{"compound": "ordered Pt₃Si₀.₅Ge₁.₅", "space_group": "C2/m", "system": "+1.6% [100] uniaxial strain", "method": "PET-OMAD-S (machine-learned potential)", "remark": "without LO-TO splitting", "highest zone-center phonon [cm-1]": 291}
{"compound": "MgSiO₃ (magnesium metasilicate)", "space_group": "R32", "system": "under an applied pressure of 4 GPa", "method": "r²SCAN", "remark": "without LO-TO splitting", "highest zone-center phonon [cm-1]": 855, "experiment": "MgSiO3 (R-3) at ambient pressure: highest zone-centre phonon = 802 cm⁻¹ (powder, 293 K, Raman spectroscopy)"}
{"compound": "Li₂Ti₃Pd₂AuIn₃", "space_group": "P3m1", "method": "HSEsol", "remark": "without LO-TO splitting", "highest zone-center phonon [cm-1]": 410}
{"compound": "Pd₂Cu₂InSn", "space_group": "I4mm", "method": "r²SCAN", "remark": "without LO-TO splitting", "highest zone-center phonon [cm-1]": 202}
{"compound": "LaRhCo2", "space_group": "R-3m", "method": "HSE", "remark": "without LO-TO splitting", "highest zone-center phonon [cm-1]": 246}
{"compound": "Sc₂RhZn", "space_group": "Fm3̄m", "method": "optPBE-vdW", "remark": "without LO-TO splitting", "highest zone-center phonon [cm-1]": 234}
{"compound": "BiInSb₂Se₆", "space_group": "R3m", "method": "rVV10", "remark": "without LO-TO splitting", "highest zone-center phonon [cm-1]": 189}
{"compound": "HfS (hafnium monosulfide)", "space_group": "I4₁md", "method": "r²SCAN", "remark": "without LO-TO splitting", "highest zone-center phonon [cm-1]": 361}
{"compound": "Nb2Co", "space_group": "I4/mcm", "system": "+3% biaxial strain in the (110) plane, other dimensions held", "method": "HSE", "remark": "without LO-TO splitting", "highest zone-center phonon [cm-1]": 270}
{"compound": "La₂ZnO₄", "space_group": "I4/mmm", "method": "PET-OMat-S (machine-learned potential)", "remark": "without LO-TO splitting", "highest zone-center phonon [cm-1]": 466}
{"compound": "CaNiPdSi₂", "space_group": "I4̄m2", "method": "GGA-PBEsol", "remark": "without LO-TO splitting", "highest zone-center phonon [cm-1]": 389}
{"compound": "NaInSnF6", "space_group": "P312", "method": "PET-OMat-S (machine-learned potential)", "remark": "without LO-TO splitting", "highest zone-center phonon [cm-1]": 503}
{"compound": "BaLuTe2H", "space_group": "P4/mmm", "method": "PET-MAD-S 1.6 (machine-learned potential)", "remark": "without LO-TO splitting", "highest zone-center phonon [cm-1]": 1163}
{"compound": "SrTiF₆ (strontium fluorotitanate)", "space_group": "R3̄", "method": "r²SCAN", "remark": "without LO-TO splitting", "highest zone-center phonon [cm-1]": 642}
{"compound": "Sr₃HoRhO₆", "space_group": "R3̄c", "method": "r²SCAN", "remark": "without LO-TO splitting", "highest zone-center phonon [cm-1]": 584}
{"compound": "MgCu2Se2", "space_group": "P-3m1", "method": "GGA-PBEsol", "remark": "without LO-TO splitting", "highest zone-center phonon [cm-1]": 239}
{"compound": "CaNi₃B", "space_group": "P4mm", "system": "lattice fixed to that of CaPt₃B", "method": "optPBE-vdW", "remark": "doubtful: a control may not isolate what it is meant to, or may not be quite as described; without LO-TO splitting", "highest zone-center phonon [cm-1]": 421}
{"compound": "LiGeP", "space_group": "P63mc", "method": "PET-MAD-S 1.6 (machine-learned potential)", "remark": "without LO-TO splitting", "highest zone-center phonon [cm-1]": 369}
{"compound": "LaTiF7", "space_group": "P21/c", "method": "r²SCAN", "remark": "without LO-TO splitting", "highest zone-center phonon [cm-1]": 699}
{"compound": "ZrRh3B", "space_group": "Pm-3m", "method": "HSE12s", "remark": "without LO-TO splitting", "highest zone-center phonon [cm-1]": 545}
{"compound": "C₉H₆FNO₃Te", "space_group": "P1̄", "method": "r2SCAN+D3(BJ)-ATM", "remark": "without LO-TO splitting", "highest zone-center phonon [cm-1]": 3258}
{"compound": "NaErCl₄", "space_group": "P2/c", "method": "r2SCAN+rVV10", "remark": "without LO-TO splitting", "highest zone-center phonon [cm-1]": 299}
{"compound": "RbTl₂NbSe₄", "space_group": "I4̄2m", "method": "r²SCAN", "remark": "without LO-TO splitting", "highest zone-center phonon [cm-1]": 313}
{"compound": "ordered In₀.₅Al₀.₅N", "space_group": "P3m1", "system": "+1.6% [11̄00] uniaxial strain", "method": "r²SCAN", "remark": "without LO-TO splitting", "highest zone-center phonon [cm-1]": 721}
{"compound": "Sr₃Ca₃GeO₈", "space_group": "C2/m", "method": "r²SCAN", "remark": "without LO-TO splitting", "highest zone-center phonon [cm-1]": 544}
{"compound": "Ba₇Al(BO₃)₆", "space_group": "R3̄", "method": "r²SCAN", "remark": "without LO-TO splitting", "highest zone-center phonon [cm-1]": 1234}
{"compound": "Zr4GaN3", "space_group": "Pm-3m", "method": "MACE-MPA-0 (machine-learned potential)", "remark": "without LO-TO splitting", "highest zone-center phonon [cm-1]": 399}
{"compound": "LuInN₂", "space_group": "I4₁/amd", "method": "PET-OMAD-S (machine-learned potential)", "remark": "without LO-TO splitting", "highest zone-center phonon [cm-1]": 520}
{"compound": "Li2ZnI4", "space_group": "Pnma", "method": "r2SCAN+rVV10", "remark": "without LO-TO splitting", "highest zone-center phonon [cm-1]": 274}
{"compound": "Ti₄Mn", "space_group": "I4/m", "method": "HSE", "remark": "without LO-TO splitting", "highest zone-center phonon [cm-1]": 316}
{"compound": "K3Tl3SnO8", "space_group": "R-3m", "method": "r²SCAN", "remark": "without LO-TO splitting", "highest zone-center phonon [cm-1]": 530}
{"compound": "HfIrSn", "space_group": "P6̄2m", "method": "r²SCAN", "remark": "has imaginary modes; without LO-TO splitting", "highest zone-center phonon [cm-1]": 208}